Computed values

| compound | symmetry | system | method | remark | highest-frequency Γ mode without LO–TO splitting [cm-1] | expt. |
|---|---|---|---|---|---|---|
| RuAsP | Pmn21 | - | r2SCAN | without LO-TO splitting | 449 | - |
| orthorhombic MoFeB2 | Pmc2_1, orthorhombic | - | MACE-MPA-0 (machine-learned potential) | without LO-TO splitting | 721 | - |
| hexagonal Ni3Cu3Sn2 | P-6m2, hexagonal | - | r2SCAN | without LO-TO splitting | 246 | - |
| 2H-ZnS | - | - | LDA | without LO-TO splitting | 349 | ZnS (F-43m): highest zone-centre phonon 278 cm⁻¹ (at 16 K, by Raman scattering) |
| cubic TiNi2B | Fm-3m, cubic | - | r2SCAN | without LO-TO splitting | 318 | - |
| monoclinic LiInW2O8 | C2/c, monoclinic | - | r2SCAN | without LO-TO splitting | 920 | - |
| fluorite-type SrCl2 | - | - | LDA | without LO-TO splitting | 191 | - |
| tetragonal TiTaRu2 | P4/mmm, tetragonal | - | PBEsol | without LO-TO splitting | 275 | - |
| Ca(SCN)2 | C2/c | - | r2SCAN+rVV10 | without LO-TO splitting | 2089 | - |
| rhombohedral NiAl | R-3m, rhombohedral | - | PBEsol | without LO-TO splitting | 374 | - |
| trigonal NiGa2 | P-3m1, trigonal | - | PBE | without LO-TO splitting | 234 | - |
| hexagonal diamond Si | P6_3/mmc, hexagonal | +1.5% [1-100]/[11-20] shear strain | PET-MAD-S 1.6 (machine-learned potential) | without LO-TO splitting | 508 | unstrained Si (4-layer polytype, P63/mmc): highest zone-centre phonon 516 cm⁻¹ (powder, Raman at room temperature) |
| rhombohedral NaN3 | R-3m, rhombohedral | - | LDA | without LO-TO splitting | 2302 | - |
| calcite-type MgCO3 | - | at 3 GPa | PBEsol | without LO-TO splitting | 1462 | MgCO3 (R-3c) at ambient pressure: highest zone-centre phonon 1446 cm⁻¹ (single crystal, Raman) |
| alpha-Pt2Si | - | +2.25% [100]/[001] shear strain | PBEsol | without LO-TO splitting | 350 | - |
| β-Sn | - | +0.8% (001) biaxial strain | PET-OMAD-S (machine-learned potential) | without LO-TO splitting | 124 | unstrained Sn (beta-Sn, body-centred tetragonal, I41/amd): highest zone-centre phonon 125.1 cm⁻¹ (300 K, Raman scattering) |